Simulation summary

1. Rb2ZrI3Br3 (space group R-3m), at 2 GPa: hybrid DFT (HSE06) volume 36 Å³ per atom
2. NaCl-type SSr: optB88-vdW volume 27 Å³ per atom; vs expt.: volume = 27.27 Å³/atom (diffraction)